Experimental results

Researchers measured Ce2Ni2In (P4/mbm, Z = 2, polycrystal, X-ray powder diffraction) and found that its unit-cell volume is 211.1 Å³, or 21.11 Å³ per atom.
Researchers measured K2MgCl4 (K2NiF4 type, I4/mmm, 14 atoms per cell) and found that its unit-cell volume is 380.2 Å³, or 27.16 Å³ per atom.
Researchers measured Mg2PN3 (Cmc21, 24 atoms per cell, diffraction) and found that its unit-cell volume is 260.8 Å³, or 10.87 Å³ per atom.
When TmCo12B6 (SrNi12B6 type, R-3m, hexagonal axes, 57 atoms per cell, 298 K) is measured, the unit-cell volume is 571.8 Å³, or 10.03 Å³ per atom.
When LaCuMg (P-62m, Z = 3) is measured, the unit-cell volume is 216.4 Å³, or 24.04 Å³ per atom.
When HoB4 (P4/mbm, Z = 4) is measured, the unit-cell volume is 201 Å³, or 10.05 Å³ per atom.
When LaAl4 (BaAl4 type, I4/mmm, Z = 2) is measured, the unit-cell volume is 200.9 Å³, or 20.09 Å³ per atom.
Researchers measured Nb6Ni16Ge7 (Mg6Cu16Si7 type, Fm-3m, 116 atoms per cell) and found that its unit-cell volume is 1522 Å³, or 13.12 Å³ per atom.